| Crystal | Space group | Case | experiment | Method | Atomic volume [Å³/atom] |
|---|---|---|---|---|---|
| boron nitride (BN) | F-43m, #216 | at 8 GPa | BN (F-43m) at ambient pressure: volume 5.91 Å³/atom (diffraction) | r2SCAN | 5.8 |
| cadmium metatantalate (CdTa2O6) | Cmc21, #36 | - | - | r2SCAN | 12.4 |
| LaSbO2Se | I4mm, #107 | - | - | r2SCAN | 18.6 |
| Be2Co2Th | I4/mmm, #139 | - | - | PBEsol | 13.2 |
| PtY2BaO5 | P4/mbm, #127 | - | - | r2SCAN | 14.0 |
| chromium trifluoride (CrF3) | Fddd, #70 | - | - | r²SCAN+rVV10 | 12.9 |
| InAuPdSb | P3m1, #156 | - | - | r2SCAN | 21.4 |
| ordered Cd0.5Hg0.5S | P-4m2, #115 | - | - | LDA | 24.3 |